With r2SCAN+D3(BJ), we obtain for S2Se4Sn2Zr in P3m1 (uniaxial [0001] strain of -2.4%) (remark: without LO-TO splitting) a highest-frequency Γ mode without LO–TO splitting of 323 cm^-1.
With MEAM (force field), we obtain for MnNi5 in P-62m (remark: without LO-TO splitting) a highest-frequency Γ mode without LO–TO splitting of 293 cm^-1.
Calculations on Al3AsP2 in I-4m2 with LDA (remark: without LO-TO splitting) yield a highest-frequency Γ mode without LO–TO splitting of 446 cm^-1.
With BEEF-vdW, we obtain for MgO in P42/mnm (remark: without LO-TO splitting) a highest-frequency Γ mode without LO–TO splitting of 607 cm^-1. In the lab, MgO (rocksalt, Fm-3m) shows a highest zone-centre phonon of 396 cm⁻¹ (single crystal, 300 K, infrared spectroscopic ellipsometry).
Calculations on CaF6Rh in R-3 with PBEsol+U (remark: without LO-TO splitting) yield a highest-frequency Γ mode without LO–TO splitting of 611 cm^-1.
Calculations on Ge3NiPd2Ti3 in Amm2 (uniaxial [100] strain of +1.5%) with PBEsol (remark: without LO-TO splitting) yield a highest-frequency Γ mode without LO–TO splitting of 284 cm^-1.
Calculations on MgPb2S5Sn2 in Imm2 with MACE-MPA-0 (machine-learned potential) (remark: without LO-TO splitting) yield a highest-frequency Γ mode without LO–TO splitting of 270 cm^-1.
Calculations on LiMoNaO4 in I-4 with r²SCAN (remark: without LO-TO splitting) yield a highest-frequency Γ mode without LO–TO splitting of 912 cm^-1.
With r2SCAN+D3(BJ), we obtain for C4H12Br6O4Ta2 in P-1 (at 1 gigapascals) (remark: without LO-TO splitting) a highest-frequency Γ mode without LO–TO splitting of 3178 cm^-1.
With PET-OMat-S (machine-learned potential), we obtain for Ag2NaLiZn2Se4 in C222 (remark: without LO-TO splitting) a highest-frequency Γ mode without LO–TO splitting of 405 cm^-1.
With r²SCAN, we obtain for SeSr2Te in R3m (remark: without LO-TO splitting) a highest-frequency Γ mode without LO–TO splitting of 158 cm^-1.
Calculations on FLiPbTe in P4/nmm (at 6 gigapascals) with r²SCAN (remark: without LO-TO splitting) yield a highest-frequency Γ mode without LO–TO splitting of 424 cm^-1.
Calculations on CsFePO4·6H2O in Imm2 with r2SCAN+U (remark: has imaginary modes; without LO-TO splitting) yield a highest-frequency Γ mode without LO–TO splitting of 3316 cm^-1.
Calculations on titanium orthosilicate in F-43m with PBEsol (remark: without LO-TO splitting) yield a highest-frequency Γ mode without LO–TO splitting of 1073 cm^-1.
Calculations on HfO6Sn2 in P-31m (uniaxial [0001] strain of +1.2%) with HSE06 (remark: without LO-TO splitting) yield a highest-frequency Γ mode without LO–TO splitting of 729 cm^-1.
Calculations on Mg2Pb3Se2Te3 in R3m with PET-OMat-S (machine-learned potential) (remark: without LO-TO splitting) yield a highest-frequency Γ mode without LO–TO splitting of 236 cm^-1.
Calculations on tetradymite-type Bi2SeTe2 in R-3m (+5.4% shear, axes [11-20] and [1-100]) with HSE06+D3(BJ) (remark: without LO-TO splitting) yield a highest-frequency Γ mode without LO–TO splitting of 163 cm^-1. Experimentally, unstrained Bi2SeTe2 (R-3m) has a highest zone-centre phonon of 157.7 cm⁻¹ (8 K, Raman scattering).
With MACE-MPA-0 (machine-learned potential), we obtain for CSbZr6 in R-3 (remark: without LO-TO splitting) a highest-frequency Γ mode without LO–TO splitting of 484 cm^-1.
With r²SCAN, we obtain for CuNbO3F in P-1 (remark: without LO-TO splitting) a highest-frequency Γ mode without LO–TO splitting of 940 cm^-1.
Calculations on Ag2Cu9Ni3Pt in Cm with PET-OMat-S (machine-learned potential) (remark: without LO-TO splitting) yield a highest-frequency Γ mode without LO–TO splitting of 258 cm^-1.
With HSE06, we obtain for CuHf2Pd in Fm-3m (remark: without LO-TO splitting) a highest-frequency Γ mode without LO–TO splitting of 135 cm^-1.
With BLYP, we obtain for EuGeKS4 in P21 (remark: without LO-TO splitting) a highest-frequency Γ mode without LO–TO splitting of 363 cm^-1.
Calculations on Cs2S2SiTe in C2/m with r2SCAN+rVV10 (remark: has imaginary modes; without LO-TO splitting) yield a highest-frequency Γ mode without LO–TO splitting of 576 cm^-1.
With r²SCAN, we obtain for F2OSb2Sr2Ti2 in I4/mmm (+2.25% (001) biaxial strain) (remark: without LO-TO splitting) a highest-frequency Γ mode without LO–TO splitting of 383 cm^-1.